Simulation summary

ZnRh5Sc2B2 (#127) by r²SCAN => D(EF) 0.45 per eV per atom
ZnAuRhMg (#47) by r²SCAN => formation energy -0.5 eV per atom
GaMnCuTe4 (#91) by r²SCAN+rVV10 => Mn quadrupolar coupling constant CQ (absolute value) 2.13 MHz, frequency of the uppermost Mn NQR line 0.638 MHz, Vzz(Ga) -0.87 ×10²¹ V/m², EFG asymmetry parameter η at the Ga site 0.30, Ga quadrupolar coupling constant CQ (absolute value) 3.60 MHz, frequency of the uppermost Ga NQR line 1.83 MHz
AgMn4Hf5 (#123) by r²SCAN => net magnetic moment μ 0.5 μB per atom
Mo2CrFe3 (R-3m) by r²SCAN => n(Mo 4d) per atom summed over filled states 5.3, occupied Mo 4d band centre relative to EF -2.46 eV, n(Cr 3d) per atom summed over filled states 5.2, occupied Cr 3d band centre relative to EF -2.34 eV, n(Fe 3d) per atom summed over filled states 6.7, occupied Fe 3d band centre relative to EF -2.88 eV
Li5YF8 (#119), using the LaLi5F8 cell parameters by HSE => average nearest-neighbor distance ⟨dNN⟩ 1.989 angstrom, average distance from the Y site to its 8 nearest neighbors 2.329 angstrom
alpha-quartz silica (#154), gallium-copper pair (Ga_{Si}–Cu_{i}) by HSE (remark: the host may rearrange around Ga_Si–Cu_i(-2); the host may rearrange around Cu_i(-1)) => pair binding energy for Ga_{Si}′ + Cu_{i}′ → (Ga_{Si}–Cu_{i})′′ (positive if bound) -0.23 eV
BiAu10Ca (#47) by r²SCAN => Vzz(Ca) 2.35 ×10²¹ V/m², EFG asymmetry parameter η at the Ca site 0.05, Ca quadrupolar coupling constant CQ (absolute value) 2.32 MHz, frequency of the uppermost Ca NQR line 0.497 MHz, Vzz(Bi) -19.9 ×10²¹ V/m², EFG asymmetry parameter η at the Bi site 0.28
HgCaNaSb (#216) by r²SCAN+rVV10 => G-modulus 24.5 GPa, E-modulus 59.9 GPa, lateral contraction ratio ν 0.22, D_calc 6.04 g cm⁻³, bulk modulus under hydrostatic loading 36.1 GPa, universal anisotropy factor AU 0.11
Sb3AsO6 (#4) by r²SCAN+rVV10 => formation energy -1.4 eV per atom
AuCsSiSe3 (#12) by r²SCAN+rVV10 => hull distance 8 meV/atom, cohesive energy Ec 3.68 eV per atom, D_calc 5.27 g cm⁻³, spin-orbit-corrected formation energy per atom -0.750 eV per atom
Au2La3As4 (#12) by r²SCAN+rVV10 => C46 8.3 GPa
Mo2MgSi2 (#127) by r²SCAN => absorption cross section per particle volume (C_abs/V) for a small sphere immersed in water, 400 to 700 nm 9.0 μm²/μm³, absorption cross section per particle volume (C_abs/V) for a small sphere immersed in water, 700 to 1350 nm 1.9 μm²/μm³
magnesium oxide, +0.5% [111] uniaxial strain by LC-ωPBE => mean atomic volume 9 Å3/atom [expt.: unstrained MgO (Fm-3m): volume = 9.33 Å³/atom (diffraction)]
perovskite bismuth indate (#33) by HSE => theoretical energy band gap 4.2 eV
PdFe4Cr (#216) by MS1 => mean atomic volume 13 Å3/atom
AlTlSb2 (#122) by HSE06+D3 => mean atomic volume 31 Å3/atom
delafossite silver indium oxide (#166) by r²SCAN => D_calc 7.17 g cm⁻³, energy above the lowest-energy combination of other phases -31 meV/atom, cohesive energy Ec 3.98 eV per atom
ScLa3O6(21-34) (#148), top layer LaO, then LaO and O by r²SCAN => E_surf 0.9 J m⁻²
Ru3Sr on amorphous SiO2 by r²SCAN with HSE06 band edges (remark: a learned potential made the glass; doubtful) => hole barrier height 6.106 eV
CaTl2 (P63/mmc) by r²SCAN => formation energy -0.4 eV per atom
LuLi3P2 (#164) by r²SCAN shifted to the HSE06 gap => theoretical offset of the absorption onset above the band gap 1.21 eV, direct absorption onset at α = 10 μm⁻¹ 2.21 eV, α_dir(589 nm) 7.3 per μm, theoretical maximum power conversion efficiency of a 0.5 μm thick solar cell from direct absorption 6.4 %
ordered Sr0.5Ca0.5Sn (#123) by r²SCAN => mean atomic volume 30 Å3/atom
tetragonal SnF4(001) with a face-centered cubic Au(100) overlayer, coincidence cell 2 by r²SCAN+rVV10 (remark: this method failed a lab check: work of separation) => work of separation (WoS) 0.369 J m⁻²
Ta2V2NbCr7Mo4 (I-42m) by SevenNet-l3i5 (machine-learned potential) (remark: without LO-TO splitting) => highest phonon wavenumber at q = 0 (without LO–TO splitting) 283 cm-1
Tl2Te5O13 (#2) by the study of doping limits (r²SCAN+rVV10, against HSE06's band edges) => n-type Fermi-level limit below EC 0.81 eV, E_pin(p-type) − E_VBM 1.67 eV
Sn2BaTe3 (#164) by r²SCAN+rVV10 => average Ba vibrational frequency ωav 84 cm-1, average Sn vibrational frequency ωav 66 cm-1, average Te vibrational frequency ωav 82 cm-1
tin(IV) sulfite (#14), copper interstitial (Cu_{i}) by HSE => (+1/+2) charge transition level above the VBM 0.96 eV, (+1/+2) charge transition level below the CBM 3.42 eV, (-1/+1) charge transition level above the VBM 3.32 eV, (-1/+1) charge transition level below the CBM 1.05 eV
BaPdAuBi2 (P21/m) by r²SCAN+rVV10 => net magnetic moment μ 0.0 μB per atom
Ir5Pu2B4 (#69) by r²SCAN => orbital-resolved DOS at EF for Pu 6d (eV⁻¹ per Pu atom) 0.18, orbital-resolved DOS at EF for Pu 5f (eV⁻¹ per Pu atom) 1.63, orbital-resolved DOS at EF for Ir 5d (eV⁻¹ per Ir atom) 0.13, orbital-resolved DOS at EF for B 2p (eV⁻¹ per B atom) 0.051
rock-salt NiO(100) with a cubic AlSb(110) overlayer by r²SCAN+rVV10 => work of separation (WoS) 0.45 J m⁻², d_min (film–substrate) 3.00 angstrom, interfacial dipole energy -0.21 eV
palladium selenite (#12) by GW (G₀W₀@r²SCAN) => theoretical minimum direct band gap 2.18 eV, Z(VBM) 0.72, quasiparticle renormalization factor Z at the CBM 0.74, theoretical Eg^SOC 2.16 eV, theoretical minimum direct band gap with spin-orbit coupling 2.16 eV [expt.: PdSeO3 (P21/m): optical gap = 2.71 eV (nanostructure, 2 layers, UV-vis absorption)]